First-principles data

cubic Laves phase PuAl2 | DFT (r2SCAN) | average volume per atom 20 Å³ per atom
Rh2SnSb [P21/m] | DFT (r2SCAN) | average volume per atom 19 Å³ per atom
NiSeO2 [P1, triclinic] | r2SCAN+U | average volume per atom 15 Å³ per atom
Ir2B [P63/mmc, hexagonal] | rev-vdW-DF2 | average volume per atom 12 Å³ per atom
Cu6SnWSe7S [R3m] | DFT (r2SCAN) | average volume per atom 22 Å³ per atom
Y2Co3Ga4 [Fmmm, orthorhombic] | DFT (r2SCAN) | average volume per atom 17 Å³ per atom
TiCuIn [P63/mmc] | DFT (r2SCAN) | average volume per atom 17 Å³ per atom
MgNiRh4Al2 [P4/mmm, tetragonal] | DFT (r2SCAN) | average volume per atom 13 Å³ per atom
SnGe [P-6m2, hexagonal] | DFT (LDA) | average volume per atom 28 Å³ per atom
MnNi2Al4 [R-3m, rhombohedral] | DFT (r2SCAN) | average volume per atom 14 Å³ per atom
Sm2MgSe4 [Fd-3m] | DFT (r2SCAN) | average volume per atom 29 Å³ per atom
KHgPaCl6 [P-31c, trigonal] | r2SCAN+rVV10 | average volume per atom 36 Å³ per atom
K2IrO4 [C2/m, monoclinic] | DFT (r2SCAN) | average volume per atom 15 Å³ per atom
Sr2SnS4 [P21/m] | r2SCAN+rVV10 | average volume per atom 27 Å³ per atom; vs experiment: Sr2SnS4 (Ama2): volume 26.61 Å³/atom (diffraction)
epsilon-Ag3Sn, biaxial ε_∥ = +2%, (100) plane | hybrid DFT (HSE06) | average volume per atom 19 Å³ per atom; vs experiment: unstrained Ag3Sn (Pmmn): volume 18.49 Å³/atom (diffraction)
Ga2SbAs3 [R3m, rhombohedral] | r2SCAN+rVV10 | average volume per atom 24 Å³ per atom
Cu2ScGaO4 [P-3m1, trigonal] | r2SCAN+U | average volume per atom 12 Å³ per atom
NaAlSiSe4 [I-4, tetragonal] | SevenNet-l3i5 (machine-learned potential) | average volume per atom 28 Å³ per atom
CsHO [Cmc21], -3% biaxial strain in the (001) plane | MACE-MPA-0 (machine-learned potential) | average volume per atom 20 Å³ per atom
V2O3F3 [P1] | r2SCAN+U | average volume per atom 12 Å³ per atom
PtN2 [Pa-3, cubic], uniaxial [001] strain of +0.75% | MACE-MPA-0 (machine-learned potential) | average volume per atom 10 Å³ per atom
Y3RhTe [P21/m, monoclinic] | r2SCAN+rVV10 | average volume per atom 29 Å³ per atom
ScAl4N5 [Immm] | LAK | average volume per atom 9 Å³ per atom
Er6Zn23 [Fm-3m] | DFT (r2SCAN) | average volume per atom 17 Å³ per atom; vs experiment: volume 17.37 Å³/atom (diffraction)